Computed values

compound; space group; functional; result; measured
tetragonal Mn2Co2NiIrGa2; No. 115; r2SCAN; "E_above_hull 9 meV/atom; crystal binding energy relative to isolated atoms 4.55 eV/atom; electronic DOS g(E_F) 0.31 per eV per atom; bare Sommerfeld coefficient 5.92 mJ/(mol K²); crystal density 10.39 g cm⁻³; E_form (SOC) -0.376 eV/atom"; -
Y6CoPd2; P21/c; r2SCAN; "E_above_hull 48 meV/atom; crystal binding energy relative to isolated atoms 4.58 eV/atom; electronic DOS g(E_F) 0.88 per eV per atom; bare Sommerfeld coefficient 18.72 mJ/(mol K²); crystal density 5.67 g cm⁻³"; -
orthorhombic Ti2PdZn2; No. 65; r2SCAN; "E_above_hull 74 meV/atom; crystal binding energy relative to isolated atoms 3.63 eV/atom; electronic DOS g(E_F) 0.61 per eV per atom; bare Sommerfeld coefficient 7.25 mJ/(mol K²); crystal density 7.29 g cm⁻³"; -
tetragonal CrNi2Ir; No. 123; r2SCAN; "E_above_hull 51 meV/atom; crystal binding energy relative to isolated atoms 5.05 eV/atom; electronic DOS g(E_F) 1.00 per eV per atom; bare Sommerfeld coefficient 9.40 mJ/(mol K²); crystal density 12.53 g cm⁻³; E_form (SOC) -0.077 eV/atom"; -
cubic V6InSi; No. 200; r2SCAN; "E_above_hull 105 meV/atom; crystal binding energy relative to isolated atoms 4.56 eV/atom; electronic DOS g(E_F) 1.34 per eV per atom; bare Sommerfeld coefficient 25.36 mJ/(mol K²); crystal density 6.61 g cm⁻³"; -
monoclinic La6As2P3Se; No. 12; r²SCAN+rVV10; "E_above_hull 4 meV/atom; crystal binding energy relative to isolated atoms 5.68 eV/atom; electronic DOS g(E_F) 0.20 per eV per atom; bare Sommerfeld coefficient 5.8 mJ/(mol K²); crystal density 5.65 g cm⁻³"; -
Am6ReO12; R-3; r2SCAN; "E_above_hull 23 meV/atom; crystal binding energy relative to isolated atoms 5.90 eV/atom; electronic DOS g(E_F) 0.42 per eV per atom; bare Sommerfeld coefficient 18.8 mJ/(mol K²); crystal density 11.04 g cm⁻³"; -
rhombohedral Sc3Cu2Al7; No. 166; r2SCAN; "E_above_hull 16 meV/atom; crystal binding energy relative to isolated atoms 4.21 eV/atom; electronic DOS g(E_F) 0.43 per eV per atom; bare Sommerfeld coefficient 12.0 mJ/(mol K²); crystal density 3.72 g cm⁻³"; -
hexagonal Hf2Mn3Ga; No. 194; r2SCAN; "E_above_hull 0.0 meV/atom; crystal binding energy relative to isolated atoms 4.51 eV/atom; electronic DOS g(E_F) 0.74 per eV per atom; bare Sommerfeld coefficient 10.50 mJ/(mol K²); crystal density 10.01 g cm⁻³; E_form (SOC) -0.308 eV/atom"; -
monoclinic Hg3TeS2; No. 9; r²SCAN+rVV10; "E_above_hull 43 meV/atom; crystal binding energy relative to isolated atoms 1.99 eV/atom; electronic DOS g(E_F) 0.005 per eV per atom; bare Sommerfeld coefficient 0.066 mJ/(mol K²); crystal density 7.75 g cm⁻³; E_form (SOC) -0.185 eV/atom"; -
tetragonal WFe2Pt; No. 123; r2SCAN; "E_above_hull 195 meV/atom; crystal binding energy relative to isolated atoms 5.74 eV/atom; electronic DOS g(E_F) 0.63 per eV per atom; bare Sommerfeld coefficient 5.96 mJ/(mol K²); crystal density 15.15 g cm⁻³; E_form (SOC) 0.008 eV/atom"; -
tetragonal BaAg2Ga2; No. 139; r2SCAN; "E_above_hull 29 meV/atom; crystal binding energy relative to isolated atoms 3.02 eV/atom; electronic DOS g(E_F) 0.45 per eV per atom; bare Sommerfeld coefficient 5.30 mJ/(mol K²); crystal density 6.98 g cm⁻³"; -
V2FePt3; Cmmm; r2SCAN; "E_above_hull 29 meV/atom; crystal binding energy relative to isolated atoms 5.74 eV/atom; electronic DOS g(E_F) 0.59 per eV per atom; bare Sommerfeld coefficient 8.28 mJ/(mol K²); crystal density 14.45 g cm⁻³; E_form (SOC) -0.554 eV/atom"; -
orthorhombic SrAuIn4; No. 63; r2SCAN; "E_above_hull 12 meV/atom; crystal binding energy relative to isolated atoms 2.94 eV/atom; electronic DOS g(E_F) 0.27 per eV per atom; bare Sommerfeld coefficient 3.84 mJ/(mol K²); crystal density 8.03 g cm⁻³; E_form (SOC) -0.479 eV/atom"; -
tetragonal CeRuSi3; No. 107; r2SCAN; "E_above_hull 0.0 meV/atom; crystal binding energy relative to isolated atoms 5.59 eV/atom; electronic DOS g(E_F) 0.75 per eV per atom; bare Sommerfeld coefficient 8.90 mJ/(mol K²); crystal density 6.18 g cm⁻³"; Sommerfeld coefficient = 62.5 mJ/(mol K²) (at low temperatures, from the heat capacity, on a polycrystal)
tetragonal Y2MnNi9; No. 123; r2SCAN; "E_above_hull 181 meV/atom; crystal binding energy relative to isolated atoms 4.58 eV/atom; electronic DOS g(E_F) 0.68 per eV per atom; bare Sommerfeld coefficient 19.1 mJ/(mol K²); crystal density 8.04 g cm⁻³"; -
monoclinic NiRhPd4; No. 12; r2SCAN; "E_above_hull 50 meV/atom; crystal binding energy relative to isolated atoms 4.38 eV/atom; electronic DOS g(E_F) 0.90 per eV per atom; bare Sommerfeld coefficient 12.78 mJ/(mol K²); crystal density 11.4 g cm⁻³"; -
tetragonal Ba2PtZn3Ga4; No. 115; r2SCAN; "E_above_hull 59 meV/atom; crystal binding energy relative to isolated atoms 3.03 eV/atom; electronic DOS g(E_F) 0.41 per eV per atom; bare Sommerfeld coefficient 9.6 mJ/(mol K²); crystal density 7.20 g cm⁻³; E_form (SOC) -0.474 eV/atom"; -
orthorhombic Ca2YPt3; No. 65; r2SCAN; "E_above_hull 24 meV/atom; crystal binding energy relative to isolated atoms 5.30 eV/atom; electronic DOS g(E_F) 0.38 per eV per atom; bare Sommerfeld coefficient 5.28 mJ/(mol K²); crystal density 9.95 g cm⁻³; E_form (SOC) -1.022 eV/atom"; -
hexagonal BaLa2Zn6; No. 191; r2SCAN; "E_above_hull 62 meV/atom; crystal binding energy relative to isolated atoms 2.37 eV/atom; electronic DOS g(E_F) 0.87 per eV per atom; bare Sommerfeld coefficient 18.45 mJ/(mol K²); crystal density 6.16 g cm⁻³"; -
La2CuSn6; Amm2; r2SCAN; "E_above_hull 0.0 meV/atom; crystal binding energy relative to isolated atoms 4.01 eV/atom; electronic DOS g(E_F) 0.25 per eV per atom; bare Sommerfeld coefficient 5.22 mJ/(mol K²); crystal density 7.18 g cm⁻³; E_form (SOC) -0.527 eV/atom"; -
rhombohedral Sc2CO; No. 166; r2SCAN; "E_above_hull 20 meV/atom; crystal binding energy relative to isolated atoms 6.75 eV/atom; electronic DOS g(E_F) 0.02 per eV per atom; bare Sommerfeld coefficient 0.20 mJ/(mol K²); crystal density 4.09 g cm⁻³"; -
monoclinic Nb2V4Ga3C3; No. 15; r2SCAN; "E_above_hull 3 meV/atom; crystal binding energy relative to isolated atoms 5.83 eV/atom; electronic DOS g(E_F) 0.55 per eV per atom; bare Sommerfeld coefficient 15.6 mJ/(mol K²); crystal density 6.99 g cm⁻³"; -
Sr8IrPd2; C2/m; r²SCAN+rVV10; "E_above_hull 95 meV/atom; crystal binding energy relative to isolated atoms 3.13 eV/atom; electronic DOS g(E_F) 0.55 per eV per atom; bare Sommerfeld coefficient 14.2 mJ/(mol K²); crystal density 4.03 g cm⁻³; E_form (SOC) -0.200 eV/atom"; -